Simulation summary

## KMo3Se3 (P63/m, #176), positive charge carriers (holes)
r²SCAN with spin–orbit coupling results
remark: The undoped crystal's own electrons and holes change the coefficient by 10 μV/K or more up to 10²⁰ per cm³ at 300 K, up to 10²⁰ at 600 K and up to 10²⁰ at 900 K, and the second set's often at heavier doping and lower temperature too. Those values, of which some even have their sign reversed, hang on the overlap, and on giving electrons and holes the same relaxation time. r2SCAN can close a real gap. HSE06 gives these bands no gap
thermopower at 900 K for a doping level of 1e+18 cm⁻³: -7 μV K⁻¹
thermopower at 900 K for a doping level of 1e+19 cm⁻³: -7 μV K⁻¹
thermopower at 900 K for a doping level of 1e+20 cm⁻³: -9 μV K⁻¹

## TbN (Fm-3m)
vdW-DF-cx results
ΔEf: -1.9 eV/atom
experimental value: formation enthalpy = -350 kJ/mol (powder, 298 K, oxide melt solution calorimetry)

## NdSb5O12 (R-3m, #166)
r2SCAN results
hole effective mass in the ab plane: 1.6 mₑ
c-axis hole effective mass: 5.7 mₑ

## cubic NdTe(100)/hexagonal Nb2GaC(0001)
r²SCAN+rVV10 results
interfacial work of separation: 2.25 J m⁻²
smallest cross-interface atomic separation: 2.83 Å
work function difference (film minus the substrate): -1.79 eV

## KTl2AgF8 (Pmmm, #47)
r2SCAN results
K 3p orbital occupancy per atom: 6.0
DOS-weighted average of E − E_VBM over occupied K 3p states: -10.89 eV
Tl 6s orbital occupancy per atom: 0.7
DOS-weighted average of E − E_VBM over occupied Tl 6s states: -6.49 eV
Tl 6p orbital occupancy per atom: 0.5
DOS-weighted average of E − E_VBM over occupied Tl 6p states: -4.48 eV

## Na2LiFeH6 (P-3m1, #164)
MACE-MPA-0 (machine-learned potential) results
K0: 29 GPa

## Ca2LaCuSe4 (Cmcm)
r²SCAN+rVV10 results
single-crystal elastic constant C11: 130 GPa
single-crystal elastic constant C12: 43.8 GPa
single-crystal elastic constant C13: 31.3 GPa
single-crystal elastic constant C22: 96.0 GPa
single-crystal elastic constant C23: 43.3 GPa
single-crystal elastic constant C33: 91.1 GPa

## hexagonal Ti2AlN(0001)/orthorhombic Ag2SeO4(001)
r²SCAN+rVV10 results
remark: this method failed a lab check: work of separation
interfacial work of separation: 6.10 J m⁻²

## BaAg2Cl8 (I422, #97)
r2SCAN results
lowest optical-branch frequency at the BZ center (negative for an imaginary mode): 30.93 cm-1

## CaSnN2 (Pna21)
HSE06 results
calculated electronic band gap: 2.5 eV
experimental value: CaSnN2 (R-3m): band gap = 2.3 eV (UV-vis diffuse reflectance)

## Ca5PdZn4 (P4/mmm, #123)
r2SCAN results
unscreened plasma frequency: 5.17 eV
square root of the mean-square Fermi velocity: 6.82 ×10⁵ m/s
bulk resistivity × electron mean free path: 13.6 ×10⁻¹⁶ Ω m²
smallest intraband plasma frequency: 4.61 eV
maximum Drude plasma frequency: 5.43 eV
resistivity × MFP along the best axis: 12.7 ×10⁻¹⁶ Ω m²

## aluminum vanadate (AlVO4) (C2/m, #12), vanadium interstitial
DD-RSH-CAM results
remark: further charges may be stable
(0/+1) donor level above the valence band: 4.17 eV
(0/+1) donor level below the conduction band: 0.89 eV

## BaB2S4 (Cc, #9)
r2SCAN results
remark: signs depend on the cell's orientation
electronic term of the EO tensor element r21: 1.56 pm/V
electronic term of the EO tensor element r62: 1.64 pm/V
electronic term of the EO tensor element r13: 0.94 pm/V
electronic term of the EO tensor element r11: -0.62 pm/V
electronic term of the EO tensor element r51: 0.92 pm/V
electronic term of the EO tensor element r53: -1.12 pm/V

## BiIn2GaS6 (P21/m, #11), Si_Ga defect, in the growth limit that most favours this defect
r²SCAN+rVV10 with HSE06 band edges results
remark: further charges may be stable
ΔEf(q = +1) with the Fermi energy at the VBM: -1.35 eV
ΔEf(q = -1) with the Fermi energy at the VBM: 3.76 eV

## Au4ZnIn (P21/m)
r2SCAN results
In 5p orbital occupancy per atom: 2.5
occupied In 5p band centre relative to EF: -4.01 eV

## ordered GeAs1.5P0.5 (Cm, #8), temperature: 900, bands: hse06, carriers: holes, doping: 19
AMSET without the carriers' screening of phonons (r²SCAN's bands fitted to HSE06's, with spin-orbit coupling) results
AMSET-predicted Seebeck coefficient α at nh = 10¹⁹ cm⁻³ and T = 900 K: 483 μV K⁻¹
p-type PF_max (AMSET, 900 K): 61.6 μW/(cm K²)
peak thermoelectric power factor (PF) for holes along the most favorable axis calculated with AMSET at 900 K: 76.6 μW/(cm K²)
p-type power factor anisotropy at 900 K (AMSET, best-axis peak over worst-axis value at the same doping): 1.6
maximum p-type thermoelectric figure of merit at 900 K (assumed κL): 2.53